Q: What does r2SCAN+rVV10 give for 189Os Mössbauer spectroscopy of Ac3Br3Os (No. 11)?
A: The Os isomer shift relative to a ¹⁸⁹Ir source is -2.66 mm/s.

Task: estimate the DD-RSH-CAM result for O vacancy in KNb3O8 (Cmcm) (site 8f at 0 0.3 0.59) (remark: further charges may be stable).
Answer: E(+2/0) - E_VBM 4.81 eV and E_CBM - E(+2/0) 0.88 eV

Q: What does r2SCAN+rVV10 give for ordered PdTe1.5Se0.5 (No. 12)?
A: The selenium 4p occupation number per atom is 4.3 and the E_F-referenced center of mass of the occupied Se 4p partial DOS is -3.45 eV.

Task: estimate the DFT (r2SCAN) result for Ag2Eu (No. 74) (remark: metallic, and in good metals electrons carry most of the heat).
Answer: B/G ratio 2.68, compressional wave velocity 3.06 km/s, transverse speed of sound 1.53 km/s, v_m 1.71 km/s, Debye temperature T_D 176 K and lower limit of lattice thermal conductivity 0.41 W/(m·K)

Task: estimate the r2SCAN+rVV10 result for Ba3SmInS6 (R-3c).
Answer: volume per atom 26.8 Å³ per atom
As measured, it has a volume of 26.45 Å³/atom (153 K, diffraction).

Task: estimate the DFT (r2SCAN) result for FeS4Yb2 thiospinel (temperature: 300 K).
Answer: median free path of the heat carriers 130 nm, median speed of heat-carrying phonons 2.3 km/s and median heat-carrier lifetime 46 ps

Task: estimate the PET-OMat-S (machine-learned potential) result for HfSc5Ru8In2 (P2/m).
Answer: B_0 151 GPa

Q: What does DFT (r2SCAN) give for BaO6Sr2U (No. 7)?
A: The V_zz(Ba) is -9.37 ×10²¹ V/m², the quadrupole asymmetry parameter for barium is 0.32, the modulus of the barium nuclear quadrupole coupling e²Qq/h is 53.5 MHz, the highest nuclear quadrupole resonance frequency of barium is 27.2 MHz, the V_zz(U) is 11.3 ×10²¹ V/m² and the quadrupole asymmetry parameter for uranium is 0.55.

Task: estimate the r2SCAN+rVV10 result for cubic TiN(100) on orthorhombic KO(010).
Answer: shortest interfacial contact distance 2.23 Å and interface dipole (ID) 2.54 eV

Q: What does DFT (r2SCAN) give for Co7Ni2 (No. 162)?
A: The B_0 is 217 GPa.

Q: What does DFT (r2SCAN) give for Cl4Cs2O2U (No. 12) (under biaxial strain of +1.5% in the (010) plane) (remark: without LO-TO splitting)?
A: The highest phonon wavenumber at q = 0 (without LO–TO splitting) is 907 cm-1.
Experiment gives unstrained Cl4Cs2O2U (C2/m) a highest zone-centre phonon of 922 cm⁻¹ (infrared spectroscopy).

Task: estimate the DFT (r2SCAN) result for BiFNp (No. 12).
Answer: electronic density of states N(E_F) with SO coupling 0.06 per eV per atom

Q: What does DFT (r2SCAN) give for GaPdSc2 (No. 51)?
A: The V_zz(Pd) is -3.08 ×10²¹ V/m², the quadrupole asymmetry parameter for palladium is 0.49, the modulus of the palladium nuclear quadrupole coupling e²Qq/h is 49.1 MHz, the highest nuclear quadrupole resonance frequency of palladium is 14.1 MHz, the V_zz(Ga) is 3.05 ×10²¹ V/m² and the quadrupole asymmetry parameter for gallium is 0.28.

Q: What does r2SCAN with spin–orbit coupling give for Cr2La2O9RaTi (No. 65)?
A: The Cr orbital magnetic moment (spin quantization axis along b) is -0.023 μB and the m_L(Cr) with spins along the c direction is -0.023 μB.

Q: What does r2SCAN with spin–orbit coupling give for hole carriers in HgKSb (No. 194) (remark: The undoped crystal's own electrons and holes change the coefficient by 10 μV/K or more up to 10¹⁸ per cm³ at 300 K, up to 10²⁰ at 600 K and up to 10²⁰ at 900 K, and the second set's often at heavier doping and lower temperature too. Those values, of which some even have their sign reversed, hang on the gap, and on giving electrons and holes the same relaxation time. r2SCAN usually makes a gap too narrow. HSE06 gives these bands a gap of 0.29 eV)?
A: The Seebeck coefficient (1e+18 cm⁻³ doping, 900 K) is -99 μV K⁻¹, the Seebeck coefficient (1e+19 cm⁻³ doping, 900 K) is -65 μV K⁻¹, the Seebeck coefficient (1e+20 cm⁻³ doping, 900 K) is 166 μV K⁻¹ and the Seebeck coefficient (1e+21 cm⁻³ doping, 900 K) is 99 μV K⁻¹.

Task: estimate the PET-MAD-S 1.6 (machine-learned potential) result for CCa2La4NSn2 (No. 139).
Answer: highest Gamma-point phonon wavenumber of the calculated cell 402.8 cm-1

Q: What does r2SCAN+rVV10 give for C14H11FN2OS (No. 2)?
A: The ΔH_f is -0.15 eV per atom.

Task: estimate the MS2 result for Bi6O12Te (No. 148).
Answer: ΔH_f -1.31 eV per atom

Q: What does r2SCAN+U give for BiFe2O6Sn (No. 1)?
A: The depth of the other spin channel's band edge below the valence band maximum is 0.69 eV and the opposite-spin CBM relative to the overall CBM is 1.03 eV.

Q: What does r2SCAN+U+rVV10 shifted to the HSE06 gap give for Br6K3Ti (No. 14)?
A: The b-axis refractive index at 589 nm is 1.81, the RI at 589 nm (vibration direction 4° from a) is 1.81 and the refractive index at 589 nm approximately along c* is 1.83.

Task: estimate the DFT (r2SCAN) result for Cr2Ir3Rh3 (No. 187) (remark: metallic, and in good metals electrons carry most of the heat).
Answer: B/G ratio 1.93, compressional wave velocity 5.47 km/s, transverse speed of sound 3.03 km/s, v_m 3.37 km/s, Debye temperature T_D 421 K and lower limit of lattice thermal conductivity 1.1 W/(m·K)

Q: What does DFT (r2SCAN) give for Y2Ni3RuGe4 (P-4m2)?
A: The bare conduction-electron plasma energy E_p is 3.86 eV, the minimum unscreened plasma energy over polarizations is 2.05 eV, the energy of the lowest plasmon mode is 16.87 eV, the plasmonic FOM (−Re ε/Im ε) at 633 nm is 0.07, the solar absorptance at zero transmittance is 43 % and the T_vis of a 10 nm film is 29 %.

Q: What does r2SCAN+rVV10 with HSE06 band edges give for a cubic ScPt(110)/tetragonal BaSe3(101) stack (remark: this method failed a lab check: a barrier's change between two metals on one substrate)?
A: The barrier height Φ_Bn is 0.951 eV and the barrier height Φ_Bp is 0.906 eV.

Q: What does DFT (r2SCAN) give for Ba2Ni5Zn12 (No. 166)?
A: The wavelength at the reflectance minimum is 480 nm and the dip reflectivity R_dip is 52 %.